Computed values

Formula & Symmetry & expt. & Theory & a-axis length [Å] & Unit-cell parameter b [Å] & Unit cell dimension c [Å] \\
\hline
TbScO3 (terbium scandate) & Pnma & a = 5.729, b = 7.917, c = 5.465 Å (diffraction, on the paper's own axes) & HSE06+D3 & 5.679 & 7.826 & 5.388 \\